When tetragonal Zr₄CoRh (I422, #97) is calculated with r²SCAN, the volume is 19.3 Å³ per atom.

When monoclinic CsRe₃Se₄Br₂ (P2₁/c, #14) is calculated with r2SCAN+rVV10, the energy above hull is 0.0 meV/atom, the cohesive energy is 4.69 eV/atom, the density is 7.05 g/cm³ and the formation energy with spin-orbit coupling is -0.809 eV/atom.

We ran r2SCAN+rVV10 on tetragonal NaBaSeF (P4/nmm, #129) and found that its electron effective mass is 0.38 electron masses.

When Cs2AgCeI6 (Fm-3m) is calculated with r2SCAN+U shifted to the HSE06 gap, the refractive index at long wavelengths is 1.85, the electronic permittivity is 3.43, the refractive index at 589 nm is 1.90, the Abbe number is 27, the onset of direct absorption at 1 per μm is 4.45 eV and the theoretical onset above band gap is 0.65 eV.

When tetragonal AgMgAuGeTe₄ (I4̄, #82) is calculated with r²SCAN, the volume is 31.6 Å³ per atom.

When Tl2TaF7 (C2/c) is calculated with r²SCAN, the mean Bader basin volume (Tl) is 30.2 Å³, the mean Bader basin volume (Ta) is 8.5 Å³ and the mean Bader basin volume (F) is 14.4 Å³.

We ran r²SCAN on Pd2GeSb (Pmc21) and found that its mean Bader basin volume (Pd) is 18.0 Å³, its mean Bader basin volume (Ge) is 17.2 Å³ and its mean Bader basin volume (Sb) is 20.9 Å³.

When Rh3Ga (I4/mmm) is calculated with HSE06, the theoretical band gap is 0.00 eV.

We ran r2SCAN+rVV10 on tetragonal RbIrSi (001) (P4/nmm, #129) and found that its surface energy is 0.10 J/m².

When the (001) surface of Ta4SiSe8 (F-43m) (10.3 Å film) is calculated with r2SCAN+SOC, the surface energy is 0.26 J/m².

When free holes in beta-BaHf(PO₄)₂ is calculated with r2SCAN+SOC (remark: The holes are so heavy that they may hop rather than move in bands, which the calculation assumes), the highest power factor over relaxation time (300 K) is 18 ×10¹⁰ W/(m K² s), the highest power factor over relaxation time (600 K) is 23 ×10¹⁰ W/(m K² s) and the highest power factor over relaxation time (900 K) is 26 ×10¹⁰ W/(m K² s).

We ran r²SCAN on rhombohedral CrGa (022̄1) (R3̄m, #166) (Cr-terminated, with Ga beneath) and found that its work function is 4.14 eV.

We ran r2SCAN+SOC on quaternary Heusler TiFeCoAl (remark: The undoped crystal's own electrons and holes change the coefficient by 10 μV/K or more up to 10¹⁹ per cm³ at 600 K and up to 10²⁰ at 900 K, and the second set's often at heavier doping and lower temperature too. Those values hang on the gap, and on giving electrons and holes the same relaxation time. HSE06 gives these bands a gap of 1.43 eV) and found that its undoped Seebeck coefficient (300 K) is 99 μV/K, its undoped Seebeck coefficient (600 K) is 53 μV/K and its undoped Seebeck coefficient (900 K) is 34 μV/K.

When tetragonal AlP (P4₂/mnm, #136) (biaxial ε∥ = -1.5%, (100) plane) is calculated with GFN1-xTB (tight binding), the volume is 22.2 Å³ per atom.

We ran r²SCAN on orthorhombic PdPtSb (Pnma, #62) and found that its interband ε2 (3 eV) is 12 and its interband ε2 (5 eV) is 7.8.

We ran r²SCAN on chalcopyrite CuBS₂ and found that its lattice constant a is 4.987 Å and its lattice constant c is 9.043 Å. As measured, it has a = 5.044, c = 8.947 Å (powder X-ray diffraction).

We ran r²SCAN on cubic Ba₂PtTiO₆ (Fm3̄m, #225) (calculated at 600 K) and found that its frequency below which heat is carried in 100 nm grains (50%) is 86 cm-1 and its frequency below which heat is carried in 100 nm grains (90%) is 287 cm-1.

We ran HSE06 on rhombohedral Cd₄MgIn₃ (R3̄m, #166) and found that its theoretical band gap is 0.00 eV.

When the cubic La₂O₃ (110)/cubic SrTiO₃ (110) interface is calculated with r2SCAN+rVV10, the work of separation is 1.63 J/m², the shortest distance across is 1.92 Å and the interface dipole is -2.29 eV.

When monoclinic SrTi₂O₅ (C2, #5) is calculated with r²SCAN, the electron density of states mass is 1.2 m_e, the effective density of conduction states at 300 K is 3.3e+19 per cm³, the distance to the next conduction band is 0.16 eV, the hole mass is 4.8 m_e, the hole density of states mass is 6.8 m_e and the effective density of valence states at 300 K is 4.4e+20 per cm³.

We ran r²SCAN on trigonal Rb₂PdC₂ (P3̄m1, #164) and found that its energy above hull is 0.0 meV/atom, its cohesive energy is 4.21 eV/atom and its density is 3.78 g/cm³.

When trigonal V₄Mn₂Fe₃ (P3̄m1, #164) is calculated with r²SCAN, the colour CIELAB (L*) is 76, the colour CIELAB (a*) is 2, the colour CIELAB (b*) is -1 and the colour CIELAB (C*) is 2.

When the rhombohedral MoB₂ (101̄4)/orthorhombic NiB (110) interface is calculated with r2SCAN+rVV10, the work of separation is 4.12 J/m², the shortest distance across is 1.75 Å and the contact potential is 0.04 eV.

We ran r²SCAN on rhombohedral Ce₂Fe₁₇N₃ (R3̄m, #166) and found that its states at the Fermi level is 0.48 per eV per atom.

We ran HISS on a neutral Ga-on-B antisite (Ga_B) in trigonal LaNi₃GaB (P3̄1m, #162) (supercell size: 36 atoms) and found that its density of states within about 0.4 eV of the Fermi level is 0.433 states/eV per atom.

When hexagonal KGaSn (P6₃/mmc, #194) is calculated with r²SCAN (remark: doubtful), the lowest optical phonon at the zone centre (negative if imaginary) is 37.64 cm⁻¹.

We ran r2SCAN with HSE06 band edges on a Be dopant on an Al site (Be_Al) in θ-Al₂O₃ (Wyckoff position 4i (0.09, 0, 0.3)) (remark: further charges may be stable) and found that its unpaired electrons (charge 0) is 1 and its unpaired electrons (charge -1) is 0.00.

We ran optB86b-vdW on tetragonal Np₂Te₅ (P4₂/nmc, #137) and found that its density of states within about 0.4 eV of the Fermi level is 1.774 states/eV per atom and its spin polarisation near the Fermi level is 87.99 %.

We ran r²SCAN on hexagonal TaPtSi (P6̄2m, #189) and found that its density of states within about 0.2 eV of the Fermi level is 0.527 states/eV per atom, its shear modulus (Hill average) is 114.6 GPa, its Young's modulus (Hill average) is 296.4 GPa, its elastic constant C11 is 394.0 GPa, its elastic constant C12 is 178.7 GPa and its elastic constant C13 is 166.8 GPa.

We ran r2SCAN+rVV10 with HSE06 band edges on Li on Cd's site in Mg3CdTe4 (P-4m2) (remark: further charges may be stable) and found that its emission width at 300 K (electron capture at charge 0) is 0.36 eV.

We ran PET-OMat-S (machine-learned potential) on tetragonal Nb₂Co₅Rh (I4/mmm, #139) and found that its bulk modulus is 208 GPa.

We ran r2SCAN with HSE06 band edges on the Sc self-interstitial (Scᵢ) in orthorhombic LaScO₃ (Pnma, #62) and found that its transition level above valence band (0/-1) is 5.54 eV and its transition level below conduction band (0/-1) is 0.31 eV.